| Formula | Symmetry | System | Functional | Result | experiment |
|---|---|---|---|---|---|
| Ba3RuC4N4 | Cm, no. 8 | - | a learned potential, harmonic, on a structure that the potential relaxed and DFT didn't | lowest Γ-point optical phonon frequency from a machine-learned potential (negative if imaginary) 43 cm^-1; highest zone-centre mode wavenumber from an ML force field neglecting LO/TO splitting 1881 cm^-1; lowest cell-doubling zone-boundary phonon frequency (MLIP, imaginary modes shown as negative) -35 cm^-1; frequency of the most unstable phonon mode with a machine-learned interatomic potential (negative, or 0 if all modes are stable) -35 cm^-1; highest phonon frequency from a machine-learned interatomic potential 1920 cm^-1 | - |
| Be2AlF7 | C2/m, no. 12 | - | a learned potential, harmonic, on a structure that the potential relaxed and DFT didn't | lowest Γ-point optical phonon frequency from a machine-learned potential (negative if imaginary) 31 cm^-1; highest zone-centre mode wavenumber from an ML force field neglecting LO/TO splitting 920 cm^-1; lowest cell-doubling zone-boundary phonon frequency (MLIP, imaginary modes shown as negative) 36 cm^-1; frequency of the most unstable phonon mode with a machine-learned interatomic potential (negative, or 0 if all modes are stable) 0 cm^-1; highest phonon frequency from a machine-learned interatomic potential 958 cm^-1; average vibrational frequency calculated with a machine-learned force field 443 cm^-1 | - |
| Cs2AgIrI6 | Fm-3m | element: Cs | a learned potential, harmonic, on a structure that the potential relaxed and DFT didn't | lowest Γ-point optical phonon frequency from a machine-learned potential (negative if imaginary) -17 cm^-1; highest zone-centre mode wavenumber from an ML force field neglecting LO/TO splitting 175 cm^-1; lowest cell-doubling zone-boundary phonon frequency (MLIP, imaginary modes shown as negative) -15 cm^-1; frequency of the most unstable phonon mode with a machine-learned interatomic potential (negative, or 0 if all modes are stable) -17 cm^-1; highest phonon frequency from a machine-learned interatomic potential 183 cm^-1 | - |
| KGe5P7 | Pmc21 | - | a learned potential, harmonic, on a structure that the potential relaxed and DFT didn't | lowest Γ-point optical phonon frequency from a machine-learned potential (negative if imaginary) 49 cm^-1; highest zone-centre mode wavenumber from an ML force field neglecting LO/TO splitting 439 cm^-1; lowest cell-doubling zone-boundary phonon frequency (MLIP, imaginary modes shown as negative) 10 cm^-1; frequency of the most unstable phonon mode with a machine-learned interatomic potential (negative, or 0 if all modes are stable) 0 cm^-1; highest phonon frequency from a machine-learned interatomic potential 439 cm^-1; average vibrational frequency calculated with a machine-learned force field 239 cm^-1 | - |
| IrSCl | Pmmn, no. 59 | - | PET-MAD, harmonic (on a structure that the potential relaxed and DFT didn't) | lowest Γ-point optical phonon frequency from a machine-learned potential (negative if imaginary) 85 cm^-1; highest zone-centre mode wavenumber from an ML force field neglecting LO/TO splitting 406 cm^-1; lowest cell-doubling zone-boundary phonon frequency (MLIP, imaginary modes shown as negative) 19 cm^-1; frequency of the most unstable phonon mode with a machine-learned interatomic potential (negative, or 0 if all modes are stable) 0 cm^-1; highest phonon frequency from a machine-learned interatomic potential 442 cm^-1; average vibrational frequency calculated with a machine-learned force field 228 cm^-1 | - |
| Ag2BaO2 | I41/amd | element: Ba | PET-OMAD, harmonic, on a structure that the potential relaxed and DFT didn't | lowest Γ-point optical phonon frequency from a machine-learned potential (negative if imaginary) 53 cm^-1; highest zone-centre mode wavenumber from an ML force field neglecting LO/TO splitting 523 cm^-1; lowest cell-doubling zone-boundary phonon frequency (MLIP, imaginary modes shown as negative) 33 cm^-1; frequency of the most unstable phonon mode with a machine-learned interatomic potential (negative, or 0 if all modes are stable) 0 cm^-1; highest phonon frequency from a machine-learned interatomic potential 545 cm^-1; average vibrational frequency calculated with a machine-learned force field 198 cm^-1 | - |
| Li2HgCl4 | I-42m, no. 121 | - | a learned potential, harmonic, on a structure that the potential relaxed and DFT didn't | lowest Γ-point optical phonon frequency from a machine-learned potential (negative if imaginary) 58 cm^-1; highest zone-centre mode wavenumber from an ML force field neglecting LO/TO splitting 370 cm^-1; lowest cell-doubling zone-boundary phonon frequency (MLIP, imaginary modes shown as negative) 17 cm^-1; frequency of the most unstable phonon mode with a machine-learned interatomic potential (negative, or 0 if all modes are stable) 0 cm^-1; highest phonon frequency from a machine-learned interatomic potential 437 cm^-1; average vibrational frequency calculated with a machine-learned force field 193 cm^-1 | - |
| LiBa6Au2 | P-62m, no. 189 | - | a learned potential, harmonic, on a structure that the potential relaxed and DFT didn't | lowest Γ-point optical phonon frequency from a machine-learned potential (negative if imaginary) -21 cm^-1; highest zone-centre mode wavenumber from an ML force field neglecting LO/TO splitting 256 cm^-1; lowest cell-doubling zone-boundary phonon frequency (MLIP, imaginary modes shown as negative) -21 cm^-1; frequency of the most unstable phonon mode with a machine-learned interatomic potential (negative, or 0 if all modes are stable) -21 cm^-1; highest phonon frequency from a machine-learned interatomic potential 263 cm^-1 | - |
| BaTiO3 | C2221 | - | a learned potential, harmonic, on a structure that the potential relaxed and DFT didn't | lowest Γ-point optical phonon frequency from a machine-learned potential (negative if imaginary) -14 cm^-1; highest zone-centre mode wavenumber from an ML force field neglecting LO/TO splitting 814 cm^-1; lowest cell-doubling zone-boundary phonon frequency (MLIP, imaginary modes shown as negative) 15 cm^-1; frequency of the most unstable phonon mode with a machine-learned interatomic potential (negative, or 0 if all modes are stable) -14 cm^-1; highest phonon frequency from a machine-learned interatomic potential 814 cm^-1 | BaTiO3 (P4mm): highest zone-centre phonon 515 cm⁻¹ (single crystal, Raman) |
| CsTaB2O6 | Amm2, no. 38 | - | a learned potential, harmonic, on a structure that the potential relaxed and DFT didn't | lowest Γ-point optical phonon frequency from a machine-learned potential (negative if imaginary) -117 cm^-1; highest zone-centre mode wavenumber from an ML force field neglecting LO/TO splitting 1400 cm^-1; lowest cell-doubling zone-boundary phonon frequency (MLIP, imaginary modes shown as negative) -118 cm^-1; frequency of the most unstable phonon mode with a machine-learned interatomic potential (negative, or 0 if all modes are stable) -118 cm^-1; highest phonon frequency from a machine-learned interatomic potential 1557 cm^-1 | - |
| As2PoTe2 | C2/m | - | PET-MAD, harmonic (on a structure that the potential relaxed and DFT didn't) | lowest Γ-point optical phonon frequency from a machine-learned potential (negative if imaginary) 28 cm^-1; highest zone-centre mode wavenumber from an ML force field neglecting LO/TO splitting 196 cm^-1; lowest cell-doubling zone-boundary phonon frequency (MLIP, imaginary modes shown as negative) 17 cm^-1; frequency of the most unstable phonon mode with a machine-learned interatomic potential (negative, or 0 if all modes are stable) 0 cm^-1; highest phonon frequency from a machine-learned interatomic potential 201 cm^-1; average vibrational frequency calculated with a machine-learned force field 100 cm^-1 | - |
| germanium | P-3m1, no. 164 | - | PET-MAD, harmonic (on a structure that the potential relaxed and DFT didn't) | lowest Γ-point optical phonon frequency from a machine-learned potential (negative if imaginary) -61 cm^-1; highest zone-centre mode wavenumber from an ML force field neglecting LO/TO splitting 289 cm^-1; lowest cell-doubling zone-boundary phonon frequency (MLIP, imaginary modes shown as negative) -61 cm^-1; frequency of the most unstable phonon mode with a machine-learned interatomic potential (negative, or 0 if all modes are stable) -61 cm^-1; highest phonon frequency from a machine-learned interatomic potential 289 cm^-1 | Ge (diamond type, Fd-3m): highest zone-centre phonon 301 cm⁻¹ (Raman scattering) |
| zirconium dodecaboride | Fm-3m, no. 225 | element: Zr | a learned potential, harmonic, on a structure that the potential relaxed and DFT didn't | lowest Γ-point optical phonon frequency from a machine-learned potential (negative if imaginary) 179 cm^-1; highest zone-centre mode wavenumber from an ML force field neglecting LO/TO splitting 1127 cm^-1; lowest cell-doubling zone-boundary phonon frequency (MLIP, imaginary modes shown as negative) 95 cm^-1; frequency of the most unstable phonon mode with a machine-learned interatomic potential (negative, or 0 if all modes are stable) 0 cm^-1; highest phonon frequency from a machine-learned interatomic potential 1127 cm^-1; average vibrational frequency calculated with a machine-learned force field 644 cm^-1 | highest zone-centre phonon 1090 cm⁻¹ (single crystal, polarised Raman scattering) |
| K3Au3Bi2 | R-3m, no. 166 | - | a learned potential, harmonic, on a structure that the potential relaxed and DFT didn't | lowest Γ-point optical phonon frequency from a machine-learned potential (negative if imaginary) 37 cm^-1; highest zone-centre mode wavenumber from an ML force field neglecting LO/TO splitting 164 cm^-1; lowest cell-doubling zone-boundary phonon frequency (MLIP, imaginary modes shown as negative) 19 cm^-1; frequency of the most unstable phonon mode with a machine-learned interatomic potential (negative, or 0 if all modes are stable) 0 cm^-1; highest phonon frequency from a machine-learned interatomic potential 169 cm^-1; average vibrational frequency calculated with a machine-learned force field 85 cm^-1 | - |
| KPdNO5 | P3, no. 143 | - | a learned potential, harmonic, on a structure that the potential relaxed and DFT didn't | lowest Γ-point optical phonon frequency from a machine-learned potential (negative if imaginary) 17 cm^-1; lowest cell-doubling zone-boundary phonon frequency (MLIP, imaginary modes shown as negative) 9 cm^-1; frequency of the most unstable phonon mode with a machine-learned interatomic potential (negative, or 0 if all modes are stable) 0 cm^-1; average vibrational frequency calculated with a machine-learned force field 468 cm^-1; ω_upper/ω_lower of the lowest phonon gap (MLIP, 1 if none) 1.21; vibrational zero-point energy calculated with a machine learning force field 87.0 meV/atom | - |
| BaBeSi3O8 | P21 | element: Ba | a learned potential, harmonic, on a structure that the potential relaxed and DFT didn't | lowest Γ-point optical phonon frequency from a machine-learned potential (negative if imaginary) 40 cm^-1; highest zone-centre mode wavenumber from an ML force field neglecting LO/TO splitting 1261 cm^-1; lowest cell-doubling zone-boundary phonon frequency (MLIP, imaginary modes shown as negative) -33 cm^-1; frequency of the most unstable phonon mode with a machine-learned interatomic potential (negative, or 0 if all modes are stable) -33 cm^-1; highest phonon frequency from a machine-learned interatomic potential 1361 cm^-1 | - |
| Zr2Zn | I4/mmm, no. 139 | - | a learned potential, harmonic, on a structure that the potential relaxed and DFT didn't | lowest Γ-point optical phonon frequency from a machine-learned potential (negative if imaginary) 151 cm^-1; highest zone-centre mode wavenumber from an ML force field neglecting LO/TO splitting 199 cm^-1; lowest cell-doubling zone-boundary phonon frequency (MLIP, imaginary modes shown as negative) 34 cm^-1; frequency of the most unstable phonon mode with a machine-learned interatomic potential (negative, or 0 if all modes are stable) 0 cm^-1; highest phonon frequency from a machine-learned interatomic potential 210 cm^-1; average vibrational frequency calculated with a machine-learned force field 139 cm^-1 | - |